First-principles data

Ti$_{3}$MoNi$_{2}$ intermetallic in P4/mmm, No. 123 | r2SCAN meta-GGA | mean atomic volume 14.2 Å^3/atom
SrCuScSe$_{3}$ (strontium copper scandium selenide) in P2$_{1}$/m, No. 11 | r2SCAN meta-GGA | band center of the strongest IR absorption 176 cm-1 | intensity of the strongest IR band 727 km/mol | combined IR intensity of all vibrational modes 1948 km/mol | highest polar longitudinal optical phonon frequency 283 cm-1
Tc$_{2}$Co$_{3}$Al intermetallic in Cmmm, No. 65 | r2SCAN meta-GGA | density 8.77 g cm⁻³ | energy relative to competing phases 130 meV per atom | crystal binding energy relative to isolated atoms 5.13 eV atom⁻¹ | density of states at the Fermi energy 0.40 per eV per atom
Ir$_{3}$Ni on top of a-ZrO$_{2}$ | r²SCAN with HSE06 band edges (remark: a learned potential made the glass; doubtful) | p-type Schottky barrier height 3.14 eV
ilmenite-type ZnGeO$_{3}$ | evGW0@r²SCAN | calculated band-gap energy 5.01 eV
Ca$_{3}$Zn$_{4}$Ge$_{2}$ (calcium zinc germanide) in C2/m, No. 12 | r2SCAN meta-GGA | C46 -9.8 GPa
AgGaGeSe$_{4}$ in I$\bar{4}$, No. 82, uniaxially strained by -1.2% along [100] | GW (G0W0@HSE06) | calculated band-gap energy 2.52 eV [lab value: unstrained Ag0.5Ga0.5Ge0.5Se2 (alloy, I-42d): band gap = 1.85 eV (optical absorption)]
Mn$_{4}$N$_{3}$ (manganese nitride) in R$\bar{3}$m, No. 166 | r2SCAN meta-GGA | ΔE$_{f}$ -0.54 eV atom⁻¹